Values from experiment

[experimental] MgCd3Se4O12 (P-1, Z = 2, 298 K, diffraction): unit cell volume = 588.7 Å³
[experimental] Mn3O4 (I41/amd, Z = 4, diffraction): unit cell volume = 313.4 Å³
[experimental] PuB2 (P6/mmm, Z = 1, diffraction): unit cell volume = 34.72 Å³
[experimental] Rb2RhF6 (trigonal, P-3m1, Z = 1): unit cell volume = 144.7 Å³
[experimental] Na3Ga(SO4)3 (R-3, hexagonal axes, Z = 6, powder X-ray diffraction): unit cell volume = 1399 Å³
[experimental] Ba2GeSb4S10 (P42/mbc, Z = 4, 293 K, diffraction): unit cell volume = 1745 Å³
[experimental] CdSiAs2 (chalcopyrite, I-42d, 16 atoms per cell, 298 K): unit cell volume = 376.8 Å³
[experimental] K2S (fluorite, Fm-3m, Z = 4, X-ray diffraction): unit cell volume = 403.6 Å³
[experimental] YH2 (fluorite, Fm-3m, 12 atoms per cell): unit cell volume = 140.6 Å³
[experimental] Ba2Ca(BO2)6 (R-3, hexagonal axes, Z = 3, diffraction structure determination): unit cell volume = 786 Å³
[experimental] Ba4Al3Cu2F21 (P212121, Z = 4, 293 K, diffraction): unit cell volume = 1610 Å³
[experimental] Nb4C3 (laitakarite type, R-3m, hexagonal axes, 21 atoms per cell): unit cell volume = 257 Å³
[experimental] H7C5N3 (P42bc, Z = 8, 200 K, diffraction): unit cell volume = 1059 Å³
[experimental] MgCu2 (C15, Fd-3m, Z = 8): unit cell volume = 354.9 Å³
[experimental] Pr (α (hexagonal close-packed), P63/mmc, 4 atoms per cell, polycrystal, 295 K, X-ray diffraction): unit cell volume = 138 Å³
[experimental] Rb2NbAgS4 (Fddd, Z = 8, diffraction): unit cell volume = 1895 Å³
[experimental] SiN2 (Pa-3, Z = 4): unit cell volume = 87.35 Å³
[experimental] Rb3AuO (Pm-3m, Z = 1, diffraction): unit cell volume = 166.5 Å³
[experimental] Ca3Fe2Si3O12 (cubic garnet, Ia-3d, Z = 8, powder x-ray diffraction): unit cell volume = 1753 Å³
[experimental] ZrF4 (α, tetragonal, P42/m, Z = 8): unit cell volume = 481.6 Å³
[experimental] MgFe2O4 (alloy, Fd-3m, Z = 8, 298 K, powder XRD with internal Si standard): unit cell volume = 591.8 Å³
[experimental] MgF2 (C4 (rutile) type, P42/mnm, Z = 2): unit cell volume = 66.38 Å³
[experimental] Tb4Si2S3O7 (I41/amd, Z = 8, diffraction): unit cell volume = 1887 Å³
[experimental] Ce4Sb3 (I-43d, Z = 4, powder X-ray diffraction): unit cell volume = 859.5 Å³
[experimental] HfTe4Cl6 (P-1, 11 atoms per cell, diffraction): unit cell volume = 339.6 Å³
[experimental] SiO2 (tetragonal, P43212, 12 atoms per cell): unit cell volume = 170.9 Å³
[experimental] ThNiSi (I41md, 12 atoms per cell, polycrystal): unit cell volume = 233.4 Å³
[experimental] PrNiGe2 (Cmcm, Z = 4, powder X-ray diffraction): unit cell volume = 299.7 Å³
[experimental] Nb3Ir (Pm-3n, 8 atoms per cell, experimental value quoted from ICSD 640833): unit cell volume = 135.4 Å³
[experimental] CsInP2O7 (P21/c, Z = 4, 293 K, diffraction): unit cell volume = 667.3 Å³
[experimental] LiFe5O8 (ordered spinel, P4332, Z = 4, X-ray diffraction): unit cell volume = 578 Å³
[experimental] YOBr (tetragonal, PbFCl type, P4/nmm, Z = 2, single crystal): unit cell volume = 122 Å³